rock-salt CaS: theory against experiment

Entropy at 300 K. Experiment gives 56.5 J/(mol K) (standard entropy, B1, 298 K), 56.6 J/(mol K) (standard entropy, 298 K), 56 J/(mol K) (standard entropy, 298 K) and 56.5 J/(mol K) (standard entropy, 298.15 K). Calculations give 53.82 J/(K mol CaS) with LDA, 56.74 J/(K mol CaS) with PET-OMAD-S (machine-learned potential), 55.7 J/(K mol CaS) with GGA-PBEsol and 57.48 J/(K mol CaS) with GGA-PBE.

TO phonon. In the lab it is 229 cm⁻¹. Calculations give 210 cm⁻¹ with vdW-DF2, 225 cm⁻¹ with HSE06, 232 cm⁻¹ with optB86b-vdW, 230 cm⁻¹ with MS2, 228 cm⁻¹ with r²SCAN, 226 cm⁻¹ with PBE0, 242 cm⁻¹ with LDA, 223 cm⁻¹ with AM05, 230 cm⁻¹ with GGA-PBEsol, 226 cm⁻¹ with PET-MAD, harmonic, on a structure that the potential relaxed and DFT didn't, 215 cm⁻¹ with GGA-PBE, 227 cm⁻¹ with LAK, 234 cm⁻¹ with vdW-DF-cx and 230 cm⁻¹ with PET-OMAD, harmonic, on a structure that the potential relaxed and DFT didn't.

Bulk modulus. In the lab it is 56.7 GPa (oldhamite, XRD under pressure) and 64 GPa (high-pressure equation of state). Calculations give 61.19 GPa with vdW-DF-cx, 57.18 GPa with GGA-PBE, 61.65 GPa with GGA-PBEsol, 62.46 GPa with PET-MAD-S 1.6+D3(BJ) (machine-learned potential), 63 GPa with r2SCAN+rVV10, 67.89 GPa with LDA, 60.99 GPa with optB88-vdW, 60.17 GPa with MACE-MPA-0+D3(BJ) (machine-learned potential), 61.61 GPa with PET-OMAD-S (machine-learned potential) and 61 GPa with r²SCAN.

Direct gap. In the lab it is 5.34 eV (smallest direct gap, NaCl structure, 2 K, at X), 5.34 eV (smallest direct gap) and 5.3 eV (smallest direct gap). Calculations give 3.31 eV with OFR2, 5.01 eV with GW (G₀W₀@LDA), 3.67 eV with MS2, 2.88 eV with LDA, 4.91 eV with GW (G₀W₀@PBEsol), 5.44 eV with evGW0 from PBE, 4.32 eV with HSE06, 5.06 eV with PBE0, 3.64 eV with r²SCAN, 3.18 eV with GGA-PBE, 3.15 eV with PBE+D3, 3.00 eV with GGA-PBEsol, 5.03 eV with GW (G₀W₀@PBE) and 5.32 eV with r2SCAN0.

Volume. Measurements give 23.03 Å³/atom (diffraction). Calculations give 23.35 Å³/atom with GGA-PBE, 22.12 Å³/atom with revPBE+D3(BJ), 22.69 Å³/atom with PBE+D4, 23.34 Å³/atom with PET-OMat (a learned potential that was trained on PBE), at its own relaxed structure and not DFT's, 23.01 Å³/atom with MS2, 24.09 Å³/atom with vdW-DF2, 23.16 Å³/atom with r²SCAN, 22.6 Å³/atom with AM05, 23.1 Å³/atom with PBE0, 21.63 Å³/atom with LDA, 22.41 Å³/atom with GGA-PBEsol, 23.1 Å³/atom with HSE06, 22.49 Å³/atom with HSEsol and 23.08 Å³/atom with rSCAN.

Lattice constant a. Experiment gives 5.694 Å (powder, X-ray diffraction). Calculations give 5.665 Å with r2SCAN-L, 5.696 Å with PBE0, 5.698 Å with rVV10, 5.608 Å with HSE06+D3, 5.704 Å with r²SCAN, 5.741 Å with BEEF-vdW, 5.639 Å with GGA-PBEsol, 5.564 Å with LDA, 5.634 Å with PBE+D3, 5.696 Å with HSE06, 5.716 Å with GGA-PBE, 5.638 Å with OFR2, 5.616 Å with revPBE+D3 and 5.787 Å with RPBE.